DFT results

* Al2PtPd2 (C2, #5): GGA-PBEsol formation energy -0.7 eV per atom
* InGaSSe (R3m, #160): optB88-vdW formation energy -0.5 eV per atom
* Na4PdP2S8 (P-1): r²SCAN formation energy -0.9 eV per atom
* Gd2RbKSe2S2 (Pm, #6), 2/2 superlattice: GGA-PBEsol formation energy -1.8 eV per atom
* Al2ScInSb4 (I-4, #82): r²SCAN formation energy -0.3 eV per atom
* Zn2LaBaGe2 (P-3m1, #164): r²SCAN formation energy -0.7 eV per atom
* La4GeAs2Se (P2/m): r2SCAN+rVV10 formation energy -1.8 eV per atom
* Ga3BN2P2 (Pm): r²SCAN formation energy -0.4 eV per atom
* CaCr2Ga9 (P6/mmm): GGA-PBE formation energy -0.1 eV per atom
* Mn5O8 (C2/m, #12): r2SCAN+U formation energy -1.9 eV per atom
* SnOsBe (I4mm, #107): r²SCAN formation energy 0.0 eV per atom
* CoLa2F8 (C2/m, #12): r2SCAN+U formation energy -3.9 eV per atom
* VRbBr5 (Imm2, #44): r2SCAN+U+rVV10 formation energy -1.0 eV per atom
* Ag2B (P63/mmc, #194): GGA-PBEsol formation energy 0.7 eV per atom
* NaReO4 (I41/a): r²SCAN formation energy -2.0 eV per atom; vs experimental value: formation enthalpy = -1057 kJ/mol (evaluated thermochemical data)
* NiRh5Fe2 (I4/mmm, #139): r²SCAN (remark: doubtful) formation energy -0.1 eV per atom
* TbN (Fm-3m, #225): HSEsol formation energy -1.9 eV per atom; vs experimental value: formation enthalpy = -350 kJ/mol (powder, 298 K, oxide melt solution calorimetry)
* BaCdAu2Zn (F222): DFT-LDA (remark: doubtful: it includes the strain energy of another functional's geometry) formation energy -0.4 eV per atom
* Al2MnV (F-43m, #216): rSCAN formation energy -0.2 eV per atom
* C6H14N2O9 (C2/c, #15): r2SCAN+rVV10 formation energy -0.8 eV per atom
* Zn3Cd4MgS8 (P3m1, #156): HSE formation energy -0.9 eV per atom
* Cu2Sr2SiGe3 (Amm2, #38): HSE (remark: doubtful: it includes the strain energy of another functional's geometry) formation energy -0.4 eV per atom
* SnRhNiMn (I-4m2, #119): r²SCAN formation energy -0.4 eV per atom
* MnNb6As2 (P-62m, #189): r²SCAN formation energy -0.4 eV per atom
* Bi2O5Te (Aem2, #39): r2SCAN+rVV10 formation energy -1.3 eV per atom
* SnCu4O4 (Pcca, #54): r2SCAN+rVV10 formation energy -0.9 eV per atom
* ZnCoFe (P63/mmc, #194): TM (remark: doubtful: it includes the strain energy of another functional's geometry) formation energy 0.1 eV per atom
* BaTl2Te2 (R-3m, #166): HSE06+D3 formation energy -1.0 eV per atom
* AlCuTi (Imma, #74): GGA-PBEsol formation energy -0.3 eV per atom
* SnMgN2 (I41/amd, #141): SG4 formation energy -0.4 eV per atom
* USc2NaO6 (R3, #146): r2SCAN+U formation energy -3.5 eV per atom
* Rb2Cd2BiAs (P4mm): r2SCAN+rVV10 formation energy -0.5 eV per atom